Computed values

- Ti<sub>4</sub>GeSi<sub>7</sub> in P-1, (20-1) surface: r2SCAN+rVV10 surface formation energy 1.79 J/m2
- Bi<sub>3</sub>Pd<sub>4</sub>SrBa<sub>2</sub> in P-4m2: r2SCAN+rVV10 ħω_p (intraband, unscreened) 2.81 eV, minimum unscreened ħω_p over polarizations 2.02 eV, lowest plasmon energy ħω_pl 11.03 eV, solar absorptance of an opaque sample 53 %, visible light transmittance of a 10 nm film 38 %, bandwidth of hyperbolic dispersion 0.00 eV
- MgCN<sub>2</sub> in R-3m: DFT-PBEsol cell length a 3.261 Å, c-axis length 14.15 Å [observed: a = 3.273, c = 14.128 Å (powder X-ray diffraction)]
- La<sub>6</sub>C<sub>2</sub>O<sub>3</sub>N in C2/m: DFT (r2SCAN) electronic DOS at the Fermi energy 0.18 per eV per atom
- Al<sub>12</sub>Co<sub>7</sub> in P-1: DFT (r2SCAN) minimum Co–Al interatomic distance 2.37 Å
- RaCrS2 in P4/nmm: r2SCAN+SOC magnetic anisotropy constant K 0.37 MJ/m³, magnetocrystalline anisotropy energy 0.23 meV per magnetic atom
- TiCr2 in Fd-3m: DFT (r2SCAN) ε<sub>2</sub>^inter(0.5 eV) 19, ε<sub>2</sub>^inter(0.75 eV) 46, ε<sub>2</sub>^inter(1 eV) 48, ε<sub>2</sub>^inter(1.25 eV) 45, ε<sub>2</sub>^inter(1.5 eV) 51, ε<sub>2</sub>^inter(2 eV) 43
- NbN(10-11) [P-6m2] deposited on Cu<sub>3</sub>Sn(001) [Pmmn]: r2SCAN+rVV10 work per unit area to separate the interface into two free surfaces 2.80 J/m2, shortest interatomic distance across the interface 2.14 Å, contact potential difference (CPD) -0.989 eV
- CdI2-type ZrSe<sub>2</sub>: r2SCAN+rVV10 mean force-constant self-term for Zr 148 N/m, mean force-constant self-term for Se 114 N/m
- Ti<sub>3</sub>Al(20-21) [P6<sub>3</sub>/mmc] deposited on FeAs<sub>2</sub>(010) [Pnnm]: r2SCAN+rVV10 (remark: this method failed a lab check: work of separation) work per unit area to separate the interface into two free surfaces 3.38 J/m2
- SnTi<sub>3</sub>O<sub>8</sub> in Immm: DFT (r2SCAN) avg. Bader charge (Ti) 2.39 e, avg. Bader charge (Sn) 2.63 e, avg. Bader charge (O) -1.22 e
- Al<sub>15</sub>Fe<sub>9</sub>O<sub>32</sub> in C2: r2SCAN+U K<sub>0</sub> 204 GPa
- Sr8Zr3TiGe4O24 in Pm-3m: DFT (r2SCAN) K<sub>0</sub> 185 GPa
- KHBr<sub>2</sub> in I4/mcm: HSE06+BSE n(589 nm) with excitonic effects 1.931
- tetragonal Zn<sub>2</sub>BaAs<sub>2</sub>, (001) surface: r2SCAN+rVV10 surface formation energy 0.69 J/m2
- PrB<sub>6</sub>(111) [Pm-3m] deposited on Bi<sub>2</sub>Te<sub>2</sub>Se(0001) [R-3m]: r2SCAN+rVV10 (remark: this method failed a lab check: work of separation) work per unit area to separate the interface into two free surfaces 0.404 J/m2
- MgCu<sub>2</sub>O<sub>4</sub> in I4<sub>1</sub>/a, v<sub>Cu</sub> defect: r2SCAN with HSE06 band edges (remark: further charges may be stable) unpaired electron count at charge +3 0.00, unpaired electron count at charge +2 1, unpaired electron count at charge -1 0.00
- Zn<sub>4</sub>Ni<sub>5</sub>Co in P4/mmm: DFT (r2SCAN) enthalpy of formation -0.18 eV/atom
- BaLa4Cu5O12 in P4/m: hybrid DFT (HSE06) calculated energy band gap 2.76 eV
- Cm4SiS3 in I4/mmm: DFT (r2SCAN) electronic DOS at the Fermi energy 0.38 per eV per atom
- C<sub>17</sub>H<sub>19</sub>ClN<sub>2</sub>O<sub>3</sub> in C2: hybrid DFT (HSE06) calculated energy band gap 3.84 eV
- Co<sub>5</sub>Ta<sub>4</sub>As<sub>5</sub> in I-4: GW (G0W0@r2SCAN) calculated energy band gap 1.43 eV
- Re<sub>2</sub>NiO<sub>8</sub> in P-3m1: r2SCAN+U mass per unit volume 5.29 g/cm3
- SnTe(110) [Fm-3m] deposited on BaSiN<sub>2</sub>(010) [Cmce]: r2SCAN+rVV10 work per unit area to separate the interface into two free surfaces 0.504 J/m2, shortest interatomic distance across the interface 3.63 Å, dipole potential step across the interface 2.13 eV
- Ga<sub>2</sub>NiO<sub>4</sub> in Imma: r2SCAN+U highest lattice vibrational frequency 727 cm^-1, ⟨ω<sub>ph</sub>⟩ 382 cm^-1, Debye temperature from the first moment of the phonon density of states 733 K, maximum phonon gap 0 cm^-1, E<sub>ZPE</sub> 71.0 meV per atom, gravimetric heat capacity at constant volume (298 K) 0.496 J g⁻¹ K⁻¹
- U<sub>2</sub>CeNa<sub>3</sub>Se<sub>6</sub> in C2/m: r2SCAN+rVV10 net magnetization 0.58 μB/atom
- InCuGeSe<sub>4</sub> in I-4: GW (G0W0@r2SCAN) QP weight at the VBM 0.71, Z factor at the conduction band edge 0.78
- Sn<sub>2</sub>Ga<sub>2</sub>Mg<sub>3</sub> in C2/m: DFT (r2SCAN) gallium electric field gradient (V<sub>zz</sub>) -1.51 ×10²¹ V/m², Ga-site field-gradient asymmetry parameter 0.93, Ga quadrupolar coupling magnitude 6.24 MHz, highest nuclear quadrupole resonance frequency of gallium 3.54 MHz, tin electric field gradient (V<sub>zz</sub>) 2.92 ×10²¹ V/m², Sn-site field-gradient asymmetry parameter 0.33
- K6SeS2 in Immm: DFT (r2SCAN) mass per unit volume 1.98 g/cm3, energy relative to competing phases 2 meV per atom, cohesive energy 2.78 eV/atom
- NiLa<sub>2</sub> in P-62m: DFT (r2SCAN) electronic DOS at the Fermi energy 1.10 per eV per atom
- Ga<sub>2</sub>Co<sub>3</sub>Mn in P-3m1, pressure: 6 GPa: PBEsol+DMFT calculated energy band gap 0.00 eV
- Co<sub>6</sub>Zr<sub>2</sub>C in Fm-3m: DFT (r2SCAN) spectral reflectance R(λ) at 450 nm 59 %, spectral reflectance R(λ) at 550 nm 56 %, spectral reflectance R(λ) at 633 nm 57 %, spectral reflectance R(λ) at 650 nm 57 %